First-principles data

Y3ZrO (P4/mmm), gap: HSE06 by r2SCAN, with independent particles → thickness giving an optical density (OD) of 3 at a wavelength of 193 nm 71 nm, film RI at 193 nm 1.38, thin-film extinction coefficient (k) at λ = 193 nm 1.56
K3LiZn2F9 (P-3m1) by r2SCAN → interband ε2 at 3 eV 0.05, interband ε2 at 5 eV 0.00
SrMgSb (I4/mmm) by PBEsol → B0 41 GPa
Ta2Ni3S8 (Pbam) by r2SCAN + spin-orbit coupling (remark: The undoped crystal's own electrons and holes change the coefficient by 10 μV/K or more up to 10¹⁹ per cm³ at 600 K and up to 10²⁰ at 900 K, and the second set's often at heavier doping and lower temperature too. Those values, of which some even have their sign reversed, hang on the gap, and on giving electrons and holes the same relaxation time. r2SCAN usually makes a gap too narrow) → undoped electrical conductivity over relaxation time at 600 K 0.018 ×10¹⁸ per Ω m s, undoped electrical conductivity over relaxation time at 900 K 0.28 ×10¹⁸ per Ω m s
CaNb23Au8 (I-4m2) by LDA → density of states N(E) averaged over approximately EF ± 0.4 eV 1.099 states/eV per atom
CaTi2S4 (C2/m) by r2SCAN → density of states at the Fermi level 0.23 per eV per atom
Sr9Cu2Zn4O14 (C2/m), (20-1) surface, O-terminated, with O and Sr beneath, from the bulk band edges by HSE06 → E_vac − E_VBM 5.60 eV
WPd2Ag (P4/mmm) by r2SCAN → DOS at EF with SOC 0.47 per eV per atom
KAuO2 (Cmcm), -0.75% biaxial strain in the (001) plane by HSE06 → calculated energy band gap 3.22 eV
Ni2FeGeO6 (P1) by r2SCAN+U → me* at 2° from c 1.4 m0, electron effective mass along the a axis 7.7 m0
Dy4RhIn (F-43m) by r2SCAN → modulus of elasticity in shear 33.8 GPa, elastic modulus (E) 86.8 GPa, Poisson's ratio σ 0.28, theoretical density 9.21 g/cm^3, incompressibility K 66.9 GPa, A^U 0.00
ordered PbSe0.6Te0.4 (C2/m), at 1.5 gigapascals by MN15 → calculated energy band gap 1.84 eV
ordered GeS1.25Se0.75 (Pm), cell parameters taken from Pt4S5Se3 by OFR2 → calculated energy band gap 0.00 eV
CsAuPSeS2 (C2/m) by r2SCAN+rVV10 → average Cs vibrational frequency ωav 61 cm⁻¹, average Au vibrational frequency ωav 76 cm⁻¹, average P vibrational frequency ωav 393 cm⁻¹, average Se vibrational frequency ωav 121 cm⁻¹, average S vibrational frequency ωav 267 cm⁻¹
CuAlS2(101) on hexagonal BN(0001) by r2SCAN+rVV10 → ideal work of separation 0.25 J/m^2, closest atomic contact across the interface 3.16 angstrom, potential step due to the interface dipole 0.25 eV
La4IrSn (C2/c) by r2SCAN → mean imaginary part of the interband dielectric function from 800 to 2500 nm 36
TmOI (thulium oxide iodide) (P4/nmm), vacancy on the O sublattice by HSE06 (remark: further charges may be stable; 4f levels left out) → (2+/+) defect level above the top of the valence band 1.47 eV, (2+/+) defect level below the bottom of the conduction band 2.80 eV, (+/0) defect level above the top of the valence band 2.46 eV, (+/0) defect level below the bottom of the conduction band 1.82 eV
AgCd2AlO4 (I-42m) by r2SCAN → E_form -1.63 eV/atom
C16H14N8S2 (P2_1/c) by r2SCAN+rVV10 → formation energy relative to the convex hull 294 meV/atom, cohesive energy 4.91 eV/atom, theoretical density 1.55 g/cm^3
Cu4Zr2Se3S3 (Cm), -4.5% biaxial strain in the (001) plane, other dimensions held by r2SCAN → lowest optical phonon frequency at Γ (imaginary shown as negative) 35.05 cm⁻¹
PbSiAs2 (I-42d) by LDA (remark: doubtful: the cell is unstable against strain in DFT) → c11 119.2 GPa, c12 64.84 GPa, c13 42.02 GPa, c33 43.41 GPa, c44 16.99 GPa
V4SiSb2 (I4/mcm) by r2SCAN → Fermi-level DOS projected onto V 3d orbitals (per eV per V atom) 0.86, Fermi-level DOS projected onto Si 3p orbitals (per eV per Si atom) 0.098, Fermi-level DOS projected onto Sb 5s orbitals (per eV per Sb atom) 0.024, Fermi-level DOS projected onto Sb 5p orbitals (per eV per Sb atom) 0.24
Ba2TiGe2O8 (barium titanium germanate) (Cmm2) by HSE06+D3 → volume 15.4 Å³/atom; vs experimental value: volume = 15.61 Å³/atom (diffraction)
ordered Mg0.5Cd0.5O (Cm), substitutional Fe on the Mg site, Wyckoff position 2a at (0.26, 0, 0.76), chemical potentials most favourable to the defect by r2SCAN with HSE06 band edges (remark: further charges may be stable; Its formation energy is below zero at every Fermi level, so either the crystal takes up this defect in bulk, or a competing phase that would limit it isn't listed) → defect formation energy ΔHD,q (q = +2, EF = EV) -2.60 eV, defect formation energy ΔHD,q (q = +1, EF = EV) -2.56 eV